Laboratory data

Measurements on LaInO3 (Pnma, 20 atoms per cell, polycrystal, 95% dense, powder X-ray diffraction) yield a cell volume of 277 Å³.
By experiment, one obtains for KGdO2 (α-NaFeO2 type, R-3m, hexagonal axes, 12 atoms per cell, X-ray powder diffraction) a cell volume of 199 Å³.
Measurements on Mn3Si (DO3, Fm-3m, Z = 4) yield a cell volume of 187 Å³.
Measurements on Cu3Sn (Cmcm, 64 atoms per cell, 293 K, diffraction) yield a cell volume of 914 Å³.
By experiment, one obtains for ZrO2 (tetragonal, P42/nmc, Z = 2, 298 K, in oxidized Zr(Cr0.15Fe0.85)2 powder, XRD Rietveld) a cell volume of 66 Å³.
Measurements on FePd3 (AuCu3 type, Pm-3m, Z = 1, 298 K, ordered, long-time annealed, before hydrogen uptake, X-ray powder diffraction) yield a cell volume of 57 Å³.
By experiment, one obtains for Sc (hexagonal, P63/mmc, 2 atoms per cell) a cell volume of 50 Å³.
Measurements on CeIn2Pd3 (Pnma, 24 atoms per cell, diffraction) yield a cell volume of 469 Å³.